DFT results

r²SCAN gives Mn2IrGe (P4/mmm) an atomic volume of 14.1 Å³ per atom.
rSCAN predicts that cubic mercury difluoride has an atomic volume of 14.3 Å³ per atom. In experiments on it, the volume is 14.17 Å³/atom (diffraction).
PBEsol gives LaRh2NiB (P4/mmm) an atomic volume of 14.5 Å³ per atom.
SevenNet-l3i5 (machine-learned potential) predicts that Cd5ZnO6 (P-4m2) has an atomic volume of 19.9 Å³ per atom.